Simulation summary

crystal & space group & case & method & remark & result & experiment \\
\hline
MoSi2-type FeAl2 & I4/mmm & no spin & DFT-r2SCAN & - & modulus of rigidity 132 GPa; E-modulus 312 GPa & - \\
orthorhombic ZrTa$_2$TiB$_4$ & Pmm2, #25 & - & DFT-PBEsol & - & lowest q = 0 optical phonon frequency ν$_{opt}$ (minus sign if imaginary) 121.5 cm⁻¹; total EPC strength λ 0.298; electron mean free path at 300 K 8.915 nm & - \\
trigonal SrGeTeO$_6$ & P312, #149 & - & DFT-r2SCAN & - & a-axis lattice constant 5.079 Å; unit-cell parameter c 5.440 Å; mass density 5.244 g/cm³; mean nearest-neighbour distance 1.977 Å & a = 5.066 Å (X-ray diffraction) \\
hexagonal ZrPtAl & P$\bar{6}$2m, #189 & - & DFT-r2SCAN & - & plasma frequency along the a axis 2.5 eV; c-axis plasma frequency 4.5 eV & - \\
trigonal PtPdTe$_3$Se & P3m1, #156 & - & DFT-PBEsol & - & electronic density of states near the Fermi level (within about 0.2 eV) 0.470 states/eV per atom; VRH shear modulus G 32.89 GPa; isotropic Young's modulus in the Voigt–Reuss–Hill (VRH) scheme 85.34 GPa; C$_{11}$ 144.1 GPa; C$_{12}$ 56.97 GPa; C$_{13}$ 46.58 GPa & - \\
Li2Ga7 & Cm & - & DFT-r2SCAN & - & hull distance 0.0 meV/atom; energy of cohesion 2.79 eV atom⁻¹; mass density 4.90 g/cm³ & - \\
orthorhombic RhAs$_2$ (rhodium diarsenide) & Pnnm, #58 & - & DFT-r2SCAN & - & lightness (L*) 72; CIELAB a* 2; CIE 1976 b* coordinate -2; C*$_{ab}$ 3 & - \\
Ag3Zn2F7 & I4/mmm & at 16 GPa & DFT-PBEsol & - & optical transition energy (median) 9.647 eV & - \\
rhombohedral Mg$_2$Pb$_2$SnS$_5$ & R3m, #160 & at p = 1 GPa & DFT-r2SCAN & without LO-TO splitting & highest-frequency Γ mode without LO–TO splitting 330 cm⁻¹ & - \\
monoclinic SrSnO$_3$ (strontium tin oxide) & C2/c, #15 & - & DFT-r2SCAN & - & principal EFG component V$_{zz}$ at the Sr site 4.20 ×10²¹ V/m²; EFG asymmetry (Sr) 0.61; magnitude of the Sr quadrupole coupling constant 30.9 MHz; max. NQR freq. (Sr) 5.00 MHz & SrSnO3 (Pnma): field gradient asymmetry = 0.73 (for Sr, by nuclear magnetic resonance), quadrupole coupling = 31.6 MHz (for Sr, for ⁸⁷Sr, by nuclear magnetic resonance) \\
In4Au3SnBi & P3m1 & Ge substituting for In (site 4 of 4), 1 in 16 & DFT-HSE06 & - & substitutional energy 0.71 eV & - \\
monoclinic Ra$_2$PaAs$_3$ & C2/m, #12 & - & r2SCAN+rVV10 & - & Pa 6d electron count per atom (filled states) 2.9; Pa 5f electron count per atom (filled states) 1.6; Pa 5f-band center vs. VBM (occupied states) -0.67 eV; As 4s electron count per atom (filled states) 1.6; As 4s-band center vs. VBM (occupied states) -9.20 eV; As 4p electron count per atom (filled states) 4.2 & - \\
hexagonal Mn$_4$SnSb$_3$ & P$\bar{6}$m2, #187 & - & DFT-r2SCAN & - & mass density 6.82 g/cm³; ΔE vs. competing phases 8 meV/atom; energy of cohesion 3.16 eV atom⁻¹; N(E$_F$) 0.39 per eV per atom & - \\
VCr3Pt12 & P4/mmm & - & DFT-r2SCAN & - & principal EFG component V$_{zz}$ at the V site -1.48 ×10²¹ V/m²; EFG asymmetry (V) 0.00; magnitude of the V quadrupole coupling constant 1.86 MHz; max. NQR freq. (V) 0.398 MHz & - \\
hexagonal SrC$_6$ & P6$_3$/mmc, #194 & - & DFT-r2SCAN & - & interband part of Im ε(ω) at a photon energy of 0.5 eV 42; interband part of Im ε(ω) at a photon energy of 0.75 eV 13; interband part of Im ε(ω) at a photon energy of 1 eV 7.0; interband part of Im ε(ω) at a photon energy of 1.25 eV 4.1; interband part of Im ε(ω) at a photon energy of 1.5 eV 2.6; interband part of Im ε(ω) at a photon energy of 2 eV 0.90 & - \\
triclinic AgCoF$_6$ & P$\bar{1}$, #2 & - & DFT-HSE06 & - & calculated minimum vertical gap between the valence and conduction bands 2.23 eV & - \\
cubic V$_2$Fe$_{21}$B$_6$ & Fm$\bar{3}$m, #225 & - & r2SCAN + spin-orbit coupling & - & orbital moment per V atom (M ∥ a) -0.032 μ_B & - \\
Sr2RuPt3Si4 & P-4m2 & - & PET-OMat-S (machine-learned potential) & - & bulk modulus B 115 GPa & - \\
monoclinic C$_7$H$_7$NO$_2$S & P2$_1$/c, #14 & - & r2SCAN+rVV10 & - & N 2p electron count per atom (filled states) 1.9; N 2p-band center vs. VBM (occupied states) -7.77 eV; S 3p electron count per atom (filled states) 3.7; S 3p-band center vs. VBM (occupied states) -3.32 eV & - \\
monoclinic MgPb$_4$Se$_5$ & C2/m, #12 & - & DFT-PBEsol & without LO-TO splitting & highest-frequency Γ mode without LO–TO splitting 192 cm⁻¹ & - \\
rhombohedral Sr$_2$Zn$_{17}$ & R$\bar{3}$m, #166 & Zn 2p core-level photoemission, reference: zinc, in space group 194 & DFT-r2SCAN & - & core-level binding energy referenced to the Fermi level 1021.60 eV; XPS chemical shift -0.20 eV; initial-state shift -0.13 eV; BE shift due to core-hole screening -0.07 eV & - \\
chalcopyrite lithium indium ditelluride & - & (110)-oriented surface & RPBE & on (110), next to In and Te & RPBE energy barrier for dissociative chemisorption of H$_2$(g) 1.40 eV; H$_2$ dissociation TS energy (RPBE) 1.40 eV; RPBE energy of H$_2$ fragments coadsorbed on neighboring sites 1.17 eV & - \\
hexagonal Ti$_{10}$Al$_3$Sb$_3$ & P$\bar{6}$2m, #189 & - & DFT-r2SCAN & metallic, and in good metals electrons carry most of the heat & bulk-to-shear modulus ratio 1.95; P-wave velocity V$_P$ 6.11 km s⁻¹; sound velocity v$_T$ (shear mode) 3.37 km s⁻¹; mean sound speed 3.76 km s⁻¹; θ$_D$ 429 K; κ$_{min}$ 1.1 W m-1 K-1 & - \\
orthorhombic Ca$_3$In$_2$As$_4$ & Pnnm, #58 & arsenic vacancy defect, 4g site at (0.26, 0.57, 0) & r2SCAN+rVV10 with HSE06 band edges & - & charge-state transition level (+1/0) referenced to the VBM 0.37 eV; charge-state transition level (+1/0) under the CBM 0.50 eV; charge-state transition level (0/-1) referenced to the VBM 0.55 eV; charge-state transition level (0/-1) under the CBM 0.33 eV & - \\